formula; symmetry; case; theory; remark; result; experimental value
rocksaline MgMoN₂; -; pressure: 16 GPa; DFT (PBEsol); -; "lowest optical-branch frequency at the BZ center (negative for an imaginary mode) 137.3 cm^-1; average lattice thermal conductivity at 300 K 79.31 W/(m·K); basal-plane (⊥ c) lattice thermal conductivity at T = 300 K 96.98 W/(m·K); c-axis phonon thermal conductivity κ_ph at T = 300 K 43.96 W/(m·K); directionally averaged lattice thermal conductivity at 300 K without isotope scattering 105.5 W/(m·K)"; -
ordered Cd₀.₅Hg₀.₅S; #156; -; PET-OMAD-S (machine-learned potential); -; lowest optical-branch frequency at the BZ center (negative for an imaginary mode) 28.81 cm^-1; -
Fe₂MoO₆; #98; -; DFT (PBE); -; calculated VBM–CBM gap 0.9 eV; -
Ni4Zn3Ge; Im-3m; -; DFT (r2SCAN); -; calculated VBM–CBM gap 0.0 eV; -
B2 ruthenium monoaluminide; -; biaxially strained by -2.25% in the (111) plane, cell otherwise fixed; DFT (PBEsol); -; bulk resistivity at room temperature 6 μΩ·cm; unstrained RuAl (Pm-3m): resistivity 14.3 μΩ cm (polycrystal, 300 K, van der Pauw)
NpNi2; Fd-3m; -; DFT (r2SCAN); -; "D_calc 13.18 g/cm³; ΔE vs. competing phases -42 meV/atom; cohesive energy (E_coh) 4.86 eV/atom; D(E_F) 0.49 per eV per atom"; -
GeNbZn₂; #139; -; DFT (r2SCAN); -; "D_calc 7.90 g/cm³; cohesive energy (E_coh) 3.46 eV/atom; D(E_F) 0.408 per eV per atom"; -
C₂Re; #194; -; DFT (PBEsol); -; volume 10 Å^3/atom; -
As₂Li₂Si; #15; -; DFT (r2SCAN); -; "D_calc 3.18 g/cm³; cohesive energy (E_coh) 3.21 eV/atom"; -
Cu3Au-type InMg₃; -; -; DFT (r2SCAN); -; magnetic moment per atom 0.0 μB/atom; -
MoSi₂Zr; #166; -; DFT (PBEsol); -; "C13 136.1 GPa; C33 169.1 GPa; C44 103.6 GPa; direction-averaged ω_p 3.842 eV; basal-plane Drude plasma energy ħω_p 4.364 eV; intraband plasma frequency ω_p (E ∥ c) 2.489 eV"; -
ordered Hf₀.₅Ti₀.₅O₂; #4; -; DFT (r2SCAN); doubtful; hole eff. mass (directional harmonic avg.) 3.500 m₀; -
CsCl-type RhSc; -; -; DFT (PBE); -; "D_calc 7.29 g/cm³; ΔE vs. competing phases -285 meV/atom; cohesive energy (E_coh) 5.93 eV/atom; D(E_F) 0.31 per eV per atom"; -
brucite MgH2O2; P-3m1; -; GLLB-SC; -; hole eff. mass (directional harmonic avg.) 1.767 m₀; -
BiKRb₂; #194; -; r²SCAN+rVV10; -; E_f -0.5 eV/atom; -
zincblende aluminium phosphide; #216; +2.4% uniaxial deformation along [001], cell otherwise fixed; r²SCAN+D4; -; electron effective mass 0.33 m₀; -